Computed values

vdW-DF-cx gives fcc Ir in Fm$\bar{3}$m, #225 a unit-cell parameter a of 3.838 Å. In experiments on Ir (Fm-3m), a = 3.83 Å (fcc, 298 K).

GGA-PBEsol predicts that the point defect Sb$_{Cr}$ in WCrMn$_4$ in F$\bar{4}$3m, #216 (1 of 4 replaced) has a unit-cell parameter a of 6.555 Å, an avg. dopant–NN distance (16 neighbors) of 2.803 Å and an atomic volume change ΔΩ/Ω$_0$ of 2.313 %.

GGA-PBEsol predicts that Fe$_3$Pt$_2$Ni in C2/m, #12 (under an applied pressure of 3 GPa) has a unit-cell parameter a of 12.83 Å, a cell length b of 2.629 Å, a c-axis lattice parameter of 4.484 Å, a mass density of 13.60 g/cm3, an average distance from each atom to its closest neighbor of 2.529 Å and a distance from nickel to the closest atom in its first coordination shell of 2.534 Å.

GGA-PBEsol predicts that SrPd2Sn2 in P-1 has a unit-cell parameter a of 4.772 Å, a cell length b of 4.760 Å, a c-axis lattice parameter of 6.275 Å, a mass density of 7.666 g/cm3, an average distance from each atom to its closest neighbor of 2.763 Å and an average distance from Sr to its 18 nearest neighbors of 3.614 Å.

r2SCAN+D3(BJ) predicts that BiSe$_2$ in C2/m, #12 (+0.75% (001) biaxial strain) has a unit-cell parameter a of 16.87 Å, a cell length b of 4.193 Å, a c-axis lattice parameter of 12.08 Å, a mass density of 7.233 g/cm3, an average distance from each atom to its closest neighbor of 2.606 Å and a distance from selenium to the closest atom in its first coordination shell of 2.357 Å.

r²SCAN gives Sr$_2$SiO$_4$ in Fddd, #70 a unit-cell parameter a of 6.404 Å, a cell length b of 10.19 Å and a c-axis lattice parameter of 12.96 Å.

r²SCAN gives Hf$_3$ZrBi$_2$P$_2$ in P3m1, #156 a unit-cell parameter a of 3.847 Å, a c-axis lattice parameter of 13.39 Å, a mass density of 10.71 g/cm3 and an average distance from each atom to its closest neighbor of 2.684 Å.

r²SCAN gives the point defect Mo$_{Cr}$ in CaCrNiAs$_2$ in I$\bar{4}$m2, #119 (1 of 5 replaced) (remark: doubtful) a unit-cell parameter a of 3.892 Å, a c-axis lattice parameter of 12.20 Å, an avg. dopant–NN distance (4 neighbors) of 2.405 Å and an atomic volume change ΔΩ/Ω$_0$ of 1.064 %.

r²SCAN predicts that V$_2$Ni in Fmmm, #69 (remark: doubtful) has a unit-cell parameter a of 3.238 Å.

r2SCAN+D3(BJ) predicts that C26H18Se2 in P-1 (at 1 GPa) has a unit-cell parameter a of 9.706 Å, a cell length b of 10.12 Å, a c-axis lattice parameter of 10.69 Å, a mass density of 1.822 g/cm3, an average distance from each atom to its closest neighbor of 1.171 Å and a distance from selenium to the closest atom in its first coordination shell of 1.908 Å. Experimentally, C26H18Se2 (P-1) has a = 10.598, b = 11.575, c = 9.947 Å (single crystal, 292.2 K, single-crystal X-ray diffraction, on the paper's own axes).

rev-vdW-DF2 predicts that the point defect Sb$_{Te}$ in Ga$_2$TeSe in P6$_3$mc, #186 (biaxial ε$_∥$ = +0.8% on (0001), doping level 1/8) has a unit-cell parameter a of 3.987 Å, an avg. dopant–NN distance (3 neighbors) of 2.636 Å and an atomic volume change ΔΩ/Ω$_0$ of -0.648 %.

rVV10 gives the point defect Lu$_{Bi}$ in GeBi$_2$Te$_4$ in R$\bar{3}$m, #166 (1 of 8 replaced) a unit-cell parameter a of 4.421 Å, a c-axis lattice parameter of 41.97 Å, an avg. dopant–NN distance (6 neighbors) of 3.086 Å and an atomic volume change ΔΩ/Ω$_0$ of -0.359 %.

HSE predicts that Na$_3$TeO$_3$F$_3$ in R3, #146 (under an applied pressure of 6 GPa) has a unit-cell parameter a of 5.546 Å, a mass density of 4.083 g/cm3, an average distance from each atom to its closest neighbor of 1.999 Å and a volume change of -9.907 %.

r²SCAN gives LaYTl2S4 in P2/m a unit-cell parameter a of 7.193 Å, a cell length b of 4.147 Å, a c-axis lattice parameter of 7.837 Å, a mass density of 5.704 g/cm3, an average distance from each atom to its closest neighbor of 2.911 Å and a β (conventional cell) of 107.7 °.

r²SCAN gives La$_4$CuO$_7$ in C2/m, #12 (under an applied pressure of 20 GPa) a unit-cell parameter a of 12.98 Å, a cell length b of 3.928 Å, a c-axis lattice parameter of 8.718 Å, a mass density of 7.547 g/cm3, an average distance from each atom to its closest neighbor of 2.135 Å and a distance from lanthanum to the closest atom in its first coordination shell of 2.211 Å.

HSE predicts that TaV$_2$ Laves phase in Fd$\bar{3}$m, #227 has a unit-cell parameter a of 7.075 Å. In the lab, it shows a = 7.16 Å (MgCu2 type, neutron diffraction).

r²SCAN predicts that Pd4P in I41/a has a unit-cell parameter a of 5.144 Å, a c-axis lattice parameter of 11.20 Å, a mass density of 10.23 g/cm3, an average distance from each atom to its closest neighbor of 2.329 Å and a closest atom–atom distance of 2.329 Å. Experimentally, Pd4P (amorphous) has a density of 10.22 g/cm³.

vdW-DF3-opt2 predicts that Na3Si17 in Fd-3m has a unit-cell parameter a of 14.745 Å. When it is measured, a = 14.717 Å (single crystal, X-ray diffraction from).

r²SCAN predicts that Mn$_3$Ni in Pm$\bar{3}$m, #221 (remark: doubtful) has a unit-cell parameter a of 3.460 Å.

r²SCAN gives La3In2Ga in P-3m1 (+1.6% biaxial strain in the (11-20) plane) a unit-cell parameter a of 5.557 Å, a c-axis lattice parameter of 6.878 Å, a mass density of 6.550 g/cm3, an average distance from each atom to its closest neighbor of 3.337 Å, a distance from indium to the closest atom in its first coordination shell of 3.348 Å and a longest In–neighbour distance in the first coordination sphere of 3.997 Å.

r²SCAN predicts that SnGe$_{12}$Si in R3m, #160 (under an applied pressure of 6 GPa) has a unit-cell parameter a of 3.947 Å, a c-axis lattice parameter of 67.82 Å, a mass density of 5.544 g/cm3, an average distance from each atom to its closest neighbor of 2.399 Å, a distance from germanium to the closest atom in its first coordination shell of 2.351 Å and a longest Ge–neighbour distance in the first coordination sphere of 2.574 Å.

r²SCAN gives Ga substituting for In (11-fold site) in Pd2In3 in P-3m1 (1 in 27) (remark: doubtful: the k-mesh, or the interpolation on it, may be too coarse) a unit-cell parameter a of 4.560 Å and a c-axis lattice parameter of 5.511 Å.

r²SCAN predicts that the point defect Ge$_{As}$ (next to 2 Nb and 4 Ta) in Ta$_3$Nb$_2$VAs$_3$P$_3$ in C2, #5 (with 11.1% germanium) has a unit-cell parameter a of 4.765 Å, a cell length b of 11.51 Å, a c-axis lattice parameter of 7.521 Å, an avg. dopant–NN distance (6 neighbors) of 2.602 Å and an atomic volume change ΔΩ/Ω$_0$ of 0.098 %.

HSE06+D3 predicts that alunite (KAl$_3$(SO$_4$)$_2$(OH)$_6$) has a unit-cell parameter a of 6.950 Å and a c-axis lattice parameter of 17.019 Å. Experiment gives it a = 6.982, c = 17.32 Å (alunite).